Simulation summary

Ca2RuPdSn4 in Amm2
functional: DFT-r2SCAN
electronic density of states at the Fermi level N(EF): 0.39 per eV per atom

film of cubic HfPdSn(100) on cubic SrZrO3(100)
functional: r2SCAN+rVV10 with HSE06 band edges
barrier height for holes going from HfPdSn to SrZrO3: 3.75 eV
barrier height for electrons going from SrZrO3 to HfPdSn: -0.517 eV

Cr7Se8 in C2/m
functional: PBEsol+DMFT
maximum PM-phase persistent d-shell moment: 3.642 μB
max. instantaneous d moment: 3.831 μB

HfTi2Sb in Cmcm
functional: DFT-r2SCAN
ΔEf: -0.47 eV atom⁻¹

KCdI2Br in P2_1/m
functional: r2SCAN+rVV10
EFG tensor eigenvalue Vzz for K: 0.67 ×10²¹ V/m²
electric field gradient asymmetry η at the potassium nucleus: 0.63
magnitude of the K quadrupole coupling constant: 0.976 MHz
highest K NQR frequency: 0.519 MHz
EFG tensor eigenvalue Vzz for Cd: -6.61 ×10²¹ V/m²
electric field gradient asymmetry η at the cadmium nucleus: 0.32

In3GaSe3 in Pnnm, (100) surface
functional: r2SCAN+rVV10
surface IP: 4.80 eV

C7H6AgF3N4O3S in P2_1
functional: r2SCAN+rVV10
silver 4d occupation number per atom: 9.8
normalized first moment of the occupied Ag 4d projected density of states about the VBM: -2.12 eV
carbon 2p occupation number per atom: 2.6
normalized first moment of the occupied C 2p projected density of states about the VBM: -5.67 eV
oxygen 2p occupation number per atom: 4.8
normalized first moment of the occupied O 2p projected density of states about the VBM: -3.90 eV

ScYSe3 in P2_1/m
functional: DFT-r2SCAN
lowest optical phonon frequency at Γ (imaginary shown as negative): 46.26 1/cm
average ε∞: 6.921
static refractive index n(0) averaged over directions: 2.631

Nb3Te4 in C2/m
functional: DFT-HSE06
computed band gap: 0.00 eV
measured: Nb3Te4 (Nb3Te4 type, P63/m): band gap 0 eV (a metal, no gap)

chalcopyrite ZnGeAs2 in I-42d, -3% uniaxial strain along [100], other dimensions held
functional: DFT-HSE06
lowest optical phonon frequency at Γ (imaginary shown as negative): 70.85 1/cm

Rb2CeCl4F2 in C2/m
functional: r2SCAN+rVV10
average Bader volume of Rb: 27.3 Å^3
average Bader volume of Ce: 16.9 Å^3
average Bader volume of Cl: 32.3 Å^3
average Bader volume of F: 17.8 Å^3

CdIn2SiAs4 in I-42m, Al on Si's site
functional: the study of a defect (r2SCAN+rVV10, against HSE06's band edges)
defect formation energy E_f (EF at midgap, most favorable chemical potentials): 0.30 eV

CuAl2-type Ta2Ni in I4/mcm
functional: DFT-PBEsol
remark: without LO-TO splitting
highest-frequency Γ mode without LO–TO splitting: 343 1/cm

La2ZnO2 in I4/mmm
functional: DFT-r2SCAN
ρph(300 K) along the best-conducting direction (r2SCAN, SOC-corrected where applicable): 47.73 uOhm cm

ordered RbSbSe1.5S0.5 in P1, F(Se) center, site 1a at 0.8 0.63 0.46
functional: DFT-HSE06
(+/-) defect level above the top of the valence band: 1.56 eV
(+/-) defect level below the bottom of the conduction band: 0.58 eV

SrBi2OsO8 in Cmmm
functional: DFT-r2SCAN
conduction-band effective mass along b: 0.27 m0
conduction-band effective mass along a: 0.55 m0
me*[001]: 0.57 m0

ZrV2O6 in Cm, (20-1) surface
functional: r2SCAN+U
surface energy σ: 0.70 J/m^2

Sc4Pd5Cu in P4/mmm
functional: DFT-r2SCAN
incompressibility: 127 GPa

Mg2AgInS4 in Cm
functional: TPSS
remark: doubtful: it includes the strain energy of another functional's geometry
ΔEf: -0.92 eV atom⁻¹

MoO3-II, +3% shear strain between [100] and [010]
functional: DFT (LDA)
hole effective mass (harmonic mean over directions): 1.707 m0

Ir2CdAl in P4/mmm
functional: rev-vdW-DF2
lowest optical phonon frequency at Γ (imaginary shown as negative): 95.19 1/cm

ScYN2 in P4/nmm
functional: DFT-r2SCAN
incompressibility: 182 GPa

C8H8Cd2N16 in P2_1/c
functional: r2SCAN+rVV10 shifted to the HSE06 gap
lowest photon energy with direct absorption coefficient α_dir ≥ 1 μm⁻¹: 2.75 eV
computed blueshift of the absorption onset from the bandgap: 0.01 eV
lowest photon energy with direct absorption coefficient α_dir ≥ 10 μm⁻¹: 2.83 eV
direct-transition absorption coefficient α(589 nm): 0.00 per μm
ideal PCE at 0.5 μm absorber thickness (direct transitions only): 6.4 %

CaCN2 in R-3m
functional: DFT-r2SCAN
ΔEf: -1.02 eV atom⁻¹
measured: formation enthalpy -84 kcal/mol (298 K)

Zr2Pt2AlBi in I-42d, at 300 K
functional: DFT-r2SCAN
median mean free path (MFP) of heat-conducting phonons: 120 nm
median vg of heat-carrying phonons: 2.3 km/s
median τ of heat-carrying phonons: 43 ps

Gd2O3 in P6_3mc
functional: DFT-r2SCAN
modulus of elasticity in shear: 34 GPa
tensile modulus: 94 GPa
measured: Gd2O3 (C2/m): shear modulus 58.8 GPa (polycrystal, room-temperature moduli extrapolated linearly to zero porosity); Gd2O3 (phase not stated): Young's modulus 124 GPa (ceramic, containing about 2% Tb, sintered at 1500 C)

TiBr2 in P-3m1
functional: r2SCAN with spin–orbit coupling
Ti orbital moment for magnetization along the a axis: -0.020 μB

ScZrRuRh in F-43m
functional: DFT-r2SCAN
ε2 at 0.5 eV excluding the intraband (Drude) term: 59
ε2 at 0.75 eV excluding the intraband (Drude) term: 59
ε2 at 1 eV excluding the intraband (Drude) term: 49
ε2 at 1.25 eV excluding the intraband (Drude) term: 37
ε2 at 1.5 eV excluding the intraband (Drude) term: 27
ε2 at 2 eV excluding the intraband (Drude) term: 15

Pd3Au2Sb2 in C2/m
functional: DFT-r2SCAN
antimony 5p occupation number per atom: 3.3
Sb 5p-band center vs. EF (occupied states): -4.24 eV

LiPbCrCl6 in P-31c
functional: DFT-HSE06
computed minimum direct energy gap: 3.16 eV
computed energy gap including spin-orbit interaction: 3.05 eV

CdS2O3·2H2O in P2_1/c
functional: DFT-HSE06
computed minimum direct energy gap: 4.89 eV
computed energy gap including spin-orbit interaction: 4.82 eV

Al3B2As5 in Imm2, (100) surface, 3.7 Å film
functional: DFT-HSE06
average nearest-neighbor distance: 2.129 Å
z_max − z_min of the slab's atomic positions: 2.687 Å
min. internuclear distance: 1.992 Å